With r²SCAN, we obtain for Li2MgSnS4 [I-4] a m_h* (ab plane) of 1.5 mₑ and a m_h* (∥ c) of 1.4 mₑ.

With r²SCAN+rVV10 with HSE06 band edges, we obtain for hexagonal BN(0001)/monoclinic HgCdO2(11-1) a VBO (BN − HgCdO2) of -0.448 eV and a CBO (BN − HgCdO2) of 3.22 eV.

Calculations on tetragonal Zr5Te4(110) on top of trigonal CaI2(0001) with r²SCAN+rVV10 with HSE06 band edges (remark: this method failed a lab check: a barrier's change between two metals on one substrate) yield an electron Schottky barrier of 0.85 eV and a hole Schottky barrier of 3.43 eV.

Calculations on RbBiIn2Br6 [R3, No. 146] with r²SCAN+rVV10 yield a m_h* (ab plane) of 3.2 mₑ and a m_h* (∥ c) of 14 mₑ.

Calculations on Tm_Zn in wurtsalt ZnZrN2 (at the chemical potentials of the host's decomposition phases) with r²SCAN with HSE06 band edges (remark: further charges may be stable) yield a formation energy with the Fermi level at midgap of 1.36 eV.

Calculations on CoPd3Ni8 [C2/m, No. 12] with PET-OMat-S (machine-learned potential) yield a v_t (polycrystal) of 2.843 km/s and a θ_D from elastic constants of 413.3 K.

Calculations on YInHf2O7 [Imma, No. 74] with r²SCAN+rVV10 yield an effective mass of electrons of 0.34 mₑ.

Calculations on LiZrCoSn [F-43m, No. 216] with r²SCAN yield an average volume per atom of 15.3 Å^3/atom.

With r²SCAN+rVV10, we obtain for C14H42CdN4O16 [C2] a distance between the nearest hydrogen and oxygen atoms of 0.97 Å, a distance between the nearest nitrogen and hydrogen atoms of 1.02 Å, a distance between the nearest hydrogen and carbon atoms of 1.09 Å, a distance between the nearest carbon and oxygen atoms of 1.24 Å and a distance between the nearest cadmium and oxygen atoms of 2.31 Å.

With r²SCAN+rVV10, we obtain for La6BiTe5 [C2/m, No. 12] an average Bader charge of La of 1.51 e, an average Bader charge of Bi of -1.66 e and an average Bader charge of Te of -1.48 e.

With r²SCAN, we obtain for SrY3Rh8 [R3m, No. 160] a resistivity–mean free path product along the worst axis of 17.0 ×10⁻¹⁶ Ω m².

Calculations on ScNi4Cu [F-43m, No. 216] with GGA-PBEsol yield a softest optical mode frequency at q = 0 (negative if unstable) of 116.4 cm^-1.

With r²SCAN with HSE06 band edges, we obtain for Al_Ca in CaAl2O4-II (4e site (0.0, 0.21, 0.13)) a (0/+1) CTL above the VBM of 5.39 eV, a (0/+1) CTL below the CBM of 0.87 eV, a (-1/0) CTL above the VBM of 5.52 eV and a (-1/0) CTL below the CBM of 0.74 eV.

With r²SCAN, we obtain for RhIr [R-3m, No. 166] a ρ of 17.56 g/cm³, an energy above the convex hull of competing phases of 2 meV atom⁻¹, an atomisation energy per atom of 6.31 eV per atom and a D(E_F) of 1.06 per eV per atom.

Experimentally, ScVO4 (I41/amd) at ambient pressure has an optical gap of 3.49 eV (77 K, lowest band of the luminescence excitation spectrum). With HSE, we obtain for zircon-type ScVO4 [I41/amd] (at 6 GPa) a theoretical minimum direct band gap of 4.297 eV.

With HSE, we obtain for N on P's site next to a vacancy of P in zinc-blende InP [F-43m] a pair binding energy (positive if bound) for N_P^{×} + V_P^{•••} -> (N_P–V_P)^{•••} of 0.13 eV, a pair binding energy (positive if bound) for N_P^{×} + V_P^{•} -> (N_P–V_P)^{•} of 0.09 eV and a pair binding energy (positive if bound) for N_P^{×} + V_P′ -> (N_P–V_P)′ of 0.20 eV.

Calculations on SrO2 [P4_2/mnm, No. 136] with RPA@r²SCAN yield a relative energy E_rel (reference: C2/c structure) of 87.17 meV atom⁻¹.

In experiments on La5Si3 (I4/mcm), the volume is 28.05 Å³/atom (diffraction). With GGA-PBE, we obtain for La5Si3 [I4/mcm] an average volume per atom of 27.9 Å^3/atom.

Calculations on V4CrB4 [I4/mmm] with r²SCAN yield an incompressibility of 266 GPa.

Calculations on Cu3Co6Se8 [P-4m2, No. 115] with r²SCAN yield a net magnetization of 0.00 μ_B/atom.

With r²SCAN+rVV10, we obtain for P21 HfZrO4(001) [ferroelectric hafnia (100)] on Fm-3m Xe(111) a work of interfacial separation of 0.201 J m-2, a closest atomic contact across the interface of 3.54 Å and a dipole-induced potential shift at the interface of 0.275 eV.

Calculations on a (001) slab of TiRuO3 [P2_1/m, No. 11] (13.4 Å thick film) with PBEsol+U yield an E_vac − E_VBM of 5.00 eV.

With r²SCAN, we obtain for La4Zn3Si5 [P-6m2, No. 187] an Im ε_inter at ħω = 0.5 eV of 49, an Im ε_inter at ħω = 0.75 eV of 31, an Im ε_inter at ħω = 1 eV of 20, an Im ε_inter at ħω = 1.25 eV of 23, an Im ε_inter at ħω = 1.5 eV of 20 and an Im ε_inter at ħω = 2 eV of 19.

Calculations on EuGa2O(BO3)2 [C2, No. 5] with r²SCAN yield a principal component of the electric field gradient at the europium site of -15.5 ×10²¹ V/m², an EFG asymmetry (Eu) of 0.13, a magnitude of C_Q(Eu) of 339 MHz, a highest NQR transition frequency for Eu of 101 MHz, a principal component of the electric field gradient at the gallium site of -8.42 ×10²¹ V/m² and an EFG asymmetry (Ga) of 0.28.

Calculations on Hf4SnPbAs6 [I-42m] with rev-vdW-DF2 yield a formation energy from the elements of -0.50 eV per atom.

Calculations on FeNiIr6 [P4/mmm, No. 123] with r²SCAN yield a mean Fe Bader volume of 8.9 Å3, a mean Ni Bader volume of 9.4 Å3 and a mean Ir Bader volume of 15.1 Å3.

Calculations on a (100) slab of La2RhAu [Amm2, No. 38] (outermost layer LaAu, subsurface LaRh and, on the other side, outermost layer LaRh, subsurface LaAu) with r²SCAN yield an average surface energy of the two slab faces of 0.94 J m-2 and an average of the principal surface stresses (mean of both faces, tension positive) of 0.4 N/m.

With r²SCAN+rVV10, we obtain for Cd2ZnTe2Se [Cmc21] an energy offset between the first and second valence bands of 0.00 eV.

Calculations on BaZrTeO6 [P-31c, No. 163] (evaluated at temperature T = 600 K) with r²SCAN yield an ω at 50% κ_ph accumulation of 59 cm^-1 and an ω at 90% κ_ph accumulation of 253 cm^-1.

Calculations on La on Ba's site in BaGa2Se4 [Cccm] (in the growth that favours it most) with r²SCAN+rVV10 with HSE06 band edges (remark: further charges may be stable) yield a formation energy with the Fermi level at midgap of -0.04 eV.

Calculations on MgNiO2 [R-3m] (at 600 K) with r²SCAN+U yield an intragranular κ_lat along the a axis (grain size 100 nm) of 9.3 W m⁻¹ K⁻¹, a b-axis κ_ph within one 100 nm crystallite of 9.3 W m⁻¹ K⁻¹ and a single-grain lattice thermal conductivity κ_l (c axis, 100 nm grain) of 6.2 W m⁻¹ K⁻¹.

Calculations on non-crystalline Ge–Sb–Te–Se (27 at.% Ge, 10 at.% Sb, 29 at.% Te and 34 at.% Se) with r²SCAN+rVV10 (remark: a learned potential made the glass) yield a mass density of 4.996 g/cm³, a Young's modulus of 19.062 GPa, an average CN of 2.673, a mean bond length ⟨d⟩ of 2.574 Å and a formation energy per atom of -0.079 eV per atom.